LiZnI<sub>3</sub> (space group P-1, #2) was studied in r2SCAN+rVV10, where its energy above the convex hull equals 37 meV atom⁻¹, its cohesion energy equals 2.45 eV atom⁻¹, its D<sub>calc</sub> equals 4.22 g cm⁻³ and its formation energy E<sub>f</sub> calculated with spin–orbit coupling (SOC) equals -0.898 eV atom⁻¹. Within TM, TaIrCo4 (space group F-43m) is found to have a net magnetization of 1.0 μ_B/atom. Within r2SCAN+U, huntite-type TbCr<sub>3</sub>(BO<sub>3</sub>)<sub>4</sub> is found to have an in-plane electron effective mass m*<sub>ab</sub> of 3.8 m₀ and a conduction-band effective mass along c of 5.1 m₀. C<sub>4</sub>H<sub>2</sub>Cl<sub>2</sub>N<sub>2</sub>S (space group P2<sub>1</sub>/c, #14) was studied in r2SCAN+rVV10, where its average C Bader charge equals 0.42 e, its average H Bader charge equals 0.10 e, its average N Bader charge equals -1.40 e, its average S Bader charge equals 1.28 e and its average Cl Bader charge equals -0.20 e. Within PBEsol, MgLa2 (space group I4/mmm) (at 1.5 GPa) is found to have a volume of 30 Å^3/atom. a (100)-oriented Li<sub>2</sub>RaSiS<sub>4</sub> surface (space group I-42m, #121) (13.2 Å film) was studied in N12, where its calculated VBM–CBM gap equals 2.9 eV. Mg<sub>2</sub>NiZn<sub>3</sub> (space group R-3m, #166) was studied in r2SCAN, where its interband ε<sub>2</sub> at 0.5 eV equals 54, its interband ε<sub>2</sub> at 0.75 eV equals 41, its interband ε<sub>2</sub> at 1 eV equals 34, its interband ε<sub>2</sub> at 1.25 eV equals 33, its interband ε<sub>2</sub> at 1.5 eV equals 31 and its interband ε<sub>2</sub> at 2 eV equals 25. Within r2SCAN, Nd<sub>2</sub>O<sub>3</sub> (space group Ia-3, #206) (at 600 K) is found to have a cubic-to-harmonic force ratio in percent at classical thermal displacements of 22, a percent 4-phonon contribution to τ⁻¹ of heat-carrying phonons of 5 and a 100 × κ<sub>C</sub>/(κ<sub>P</sub> + κ<sub>C</sub>) of 17. CrSbS3 (space group P21/m) was studied in r2SCAN+rVV10, where its m*<sub>e</sub> (∥ layers) equals 0.69 m₀, its m<sub>e</sub>* (DOS) equals 0.99 m₀, its effective density of states in the conduction band at 300 K equals 2.5e+19 cm⁻³, its ΔE to next CB (same spin) equals 0.01 eV, its spin splitting between the conduction band edges equals 0.44 eV and its hole eff. mass equals 0.91 m₀. Within r2SCAN, InGa4Al (space group C2/m) is found to have a D(E<sub>F</sub>) of 0.31 per eV per atom. Y2Co3NiP4 (space group P-4m2) was studied in r2SCAN, where its V<sub>zz</sub> at the Y nucleus equals -0.38 ×10²¹ V/m², its Y-site field-gradient asymmetry parameter equals 0.51, its V<sub>zz</sub> at the Ni nucleus equals -3.49 ×10²¹ V/m², its Ni-site field-gradient asymmetry parameter equals 0.00, its absolute value of eQV_zz/h at the nickel nucleus equals 13.7 MHz and its position of the highest-frequency peak in the nickel NQR spectrum equals 6.83 MHz. chalcopyrite AgInSe2 (space group I-42d) was studied in TM, where its volume equals 28 Å^3/atom. Experimentally, it has a volume of 27.00 Å³/atom (diffraction). Within r2SCAN+rVV10, Fm-3m Pt(111) on Pmc21 AlInN2(010) [wurtzite (10-10)] is found to have a minimum distance across the interface d<sub>min</sub> of 2.10 Å and an interface dipole potential of 1.25 eV. Within r2SCAN with spin–orbit coupling, CB electrons in RbNaLi<sub>6</sub>Si<sub>2</sub>O<sub>8</sub> (space group C2/m, #12) is found to have a largest ratio of power factor to scattering time at 300 K of 3.0 ×10¹⁰ W/(m K² s), a largest ratio of power factor to scattering time at 600 K of 8.4 ×10¹⁰ W/(m K² s) and a largest ratio of power factor to scattering time at 900 K of 15 ×10¹⁰ W/(m K² s). Within r2SCAN, Sr<sub>2</sub>PtSn<sub>3</sub> (space group Fmmm, #69) is found to have a volume of 30 Å^3/atom. NbSeS (space group P3m1, #156) (3 + 3 superlattice) was studied in r2SCAN+D3(BJ), where its D(E) averaged from about 0.4 eV below to about 0.4 eV above E<sub>F</sub> equals 0.703 states/eV per atom, its shear modulus (VRH average) equals 28.37 GPa, its Young's modulus (Voigt–Reuss–Hill average) equals 71.58 GPa and its ν<sub>H</sub> equals 0.262.